Calculations on Ni(NH3)2I2 (Cm) with r²SCAN+rVV10 yield a highest magnetic moment on any atom of 1.40 Bohr magnetons, a magnetisation μ_0M of 0.00 T and an energy by which FM order is favored over the best competing order of -63.7 meV per magnetic atom. Calculations on Ca2BeN2 (Ibam) with DD-RSH-CAM yield an offset of the lowest direct gap above the band gap calculated with DD-RSH-CAM of 0.00 eV. Calculations on orthorhombic MgSiN2 (Pna21) (+3% biaxial strain in the (010) plane) with GLLB-SC yield a calculated E_g (direct) of 6.529 eV. In the lab, MgSiN2 (Pna21) shows a smallest direct gap of 6.35 eV (film, optical transmittance). With GGA-PBE, we obtain for La2CeO4Te (P4/mmm) a net magnetization of 0.00 Bohr magnetons per atom.